DFT results

At the PET-OMat-S (machine-learned potential) level, NbIrSi (F-43m) shows a volume of 17.6 Å³ per atom. As measured, NbIrSi (Pnma) has a volume of 14.76 Å³/atom (diffraction).
At the HSE06 level, HfZnPd₆ (P4/mmm) (remark: doubtful: it includes the strain energy of another functional's geometry) shows a formation energy of -0.75 eV per atom.
At the r2SCAN+rVV10 level, Pnma Ni3B(001) on C2/m TiO(201) shows a work of separation of 3.79 J/m², a shortest distance across of 1.89 Å and a contact potential of 2.08 eV.
According to r2SCAN with HSE06 band edges, TaB on c-BN(001) (remark: this method failed its lab check) has an electron barrier of 2.75 eV and a hole barrier of 3.04 eV.
According to r2SCAN+rVV10, RbBaVS₄ (P2₁/m) has a bulk modulus of 19 GPa.
At the r2SCAN with HSE06 band edges level, an oxygen self-interstitial in minrecordite (CaZn(CO₃)₂) (at the chemical potential limit most favorable to the defect) shows a formation energy with Fermi level at valence band top (charge +1) of 2.30 eV, a formation energy with Fermi level at valence band top (charge 0) of 3.17 eV, a formation energy with Fermi level at valence band top (charge -1) of 5.88 eV and a formation energy with Fermi level at valence band top (charge -2) of 8.65 eV.
At the r2SCAN level, Ti₂Sn₃O₁₀ (Cmm2) shows an electron density of states mass of 1.7 m_e, an effective density of conduction states at 300 K of 5.4e+19 per cm³, a distance to the next conduction band of 0.22 eV, a hole mass of 2.4 m_e, a hole density of states mass of 2.0 m_e and an effective density of valence states at 300 K of 7.3e+19 per cm³.
According to r2SCAN+rVV10, tungsten disulfide (0001) covered by barium fluoride (111) has a work of separation of 0.26 J/m², a shortest distance across of 2.90 Å and an interface dipole of -0.09 eV.